Heat capacity at 300 K: calculated and measured

orthorhombic PdS2 (Pbca): measured: 65.9 J/(mol K) (heat capacity, 298.15 K); 15.748 cal/(mol K) (heat capacity, 298 K) | calculated: r²SCAN+rVV10, quasi-harmonic to first order, at constant pressure 65.7 J/(K mol PdS2)
B2 NiAl (Pm-3m): measured: 45.9 J/(mol K) (heat capacity, 300 K); 10.984 cal/(mol K) (heat capacity, 298 K) | calculated: DFT (LDA) 45.66 J/(K mol NiAl); PET-OMAD-S (machine-learned potential) 45.9 J/(K mol NiAl); DFT-PBEsol 45.88 J/(K mol NiAl); DFT-PBE 46.48 J/(K mol NiAl); DFT-r2SCAN 45.56 J/(K mol NiAl)
tetragonal PtS: measured: 43.4 J/(mol K) (heat capacity, cooperite (B17), 298 K); 10.37 cal/(mol K) (heat capacity, 298 K); 43.68 J/(mol K) (heat capacity, powder, 304.4 K) | calculated: PET-OMAD-S (machine-learned potential) 44.02 J/(K mol PtS); DFT-PBEsol 43.16 J/(K mol PtS); DFT-r2SCAN 43.32 J/(K mol PtS)
monoclinic Gd2O3: measured: 106.7 J/(mol K) (heat capacity, monoclinic, 298 K); 25.5 cal/(mol K) (heat capacity, monoclinic, 298 K); 106.6 J/(mol K) (heat capacity, monoclinic, 298 K); 105.1 J/(mol K) (heat capacity, 298.15 K, low-temperature calorimetry) | calculated: DFT-r2SCAN 106 J/(K mol Gd2O3)
rock-salt RbCl (Fm-3m): measured: 52.3 J/(mol K) (heat capacity, 300 K); 51.21 J/(mol K) (heat capacity, rock-salt, 298 K) | calculated: DFT-PBE 52.16 J/(K mol RbCl); DFT-PBEsol 51.7 J/(K mol RbCl); DFT-r2SCAN 51.18 J/(K mol RbCl); DFT (LDA) 50.6 J/(K mol RbCl); PET-OMAD-S (machine-learned potential) 51.62 J/(K mol RbCl)
rock-salt RbF (Fm-3m): measured: 50.6 J/(mol K) (heat capacity, 298.15 K); 12.062 cal/(mol K) (heat capacity, 298 K); 12.6 cal/(mol K) (heat capacity, 298 K); 50.5 J/(mol K) (heat capacity, B1, 298.15 K) | calculated: DFT (LDA) 49.28 J/(K mol RbF); DFT-PBEsol 50.6 J/(K mol RbF); PET-OMAD-S (machine-learned potential) 50.9 J/(K mol RbF); DFT-PBE 51.06 J/(K mol RbF)
orthorhombic CrB: measured: 8.561 cal/(mol K) (heat capacity, 298 K); 35.9 J/(mol K) (heat capacity, polycrystal, 298.16 K, drop calorimetry); 35.8 J/(mol K) (heat capacity, 298.15 K) | calculated: PET-OMAD-S (machine-learned potential) 34.04 J/(K mol CrB); DFT-PBEsol 34.5 J/(K mol CrB); DFT-r2SCAN 34.28 J/(K mol CrB)
beta-Sn (I41/amd): measured: 26.8 J/(mol K) (heat capacity, body-centered tetragonal, 298 K) | calculated: DFT-r2SCAN 26 J/(K mol Sn)
LiBO2 (P21/c): measured: 59.8 J/(mol K) (heat capacity, 298.15 K) | calculated: PBEsol, quasi-harmonic to first order, at constant pressure, with the electrons' part, if any 60 J/(K mol LiBO2)
cinnabar (HgS) (P3221): measured: 48.4 J/(mol K) (heat capacity, at 298 K); 11.1 cal/(mol K) (heat capacity, red, 298 K); 48.8 J/(mol K) (heat capacity, α (cinnabar), 298 K) | calculated: DFT-PBEsol 47.78 J/(K mol HgS); r²SCAN+rVV10 47.2 J/(K mol HgS); PET-OMAD-S (machine-learned potential) 48.32 J/(K mol HgS); DFT-r2SCAN 47.32 J/(K mol HgS)
cubic NiP2: measured: 66.96 J/(mol K) (heat capacity, cubic pyrite type, ceramic, 303.64 K, calorimetry with 4He cooling) | calculated: r²SCAN, quasi-harmonic to first order, at constant pressure, with the electrons' part, if any 62.7 J/(K mol NiP2); PET-OMAD-S (machine-learned potential) 63.51 J/(K mol NiP2); DFT-PBEsol 62.55 J/(K mol NiP2); DFT-r2SCAN 62.31 J/(K mol NiP2)
rock-salt SnTe: measured: 12 cal/(mol K) (heat capacity, NaCl type, 300 K); 51.5 J/(mol K) (heat capacity, 298.15 K); 12.422 cal/(mol K) (heat capacity, 298 K) | calculated: DFT-PBEsol 50.88 J/(K mol SnTe); r²SCAN+rVV10, quasi-harmonic to first order, at constant pressure, with the electrons' part, if any 52.2 J/(K mol SnTe); PBEsol, quasi-harmonic to first order, at constant pressure, with the electrons' part, if any 51 J/(K mol SnTe); PET-OMAD-S (machine-learned potential) 50.44 J/(K mol SnTe); DFT (LDA) 50.7 J/(K mol SnTe)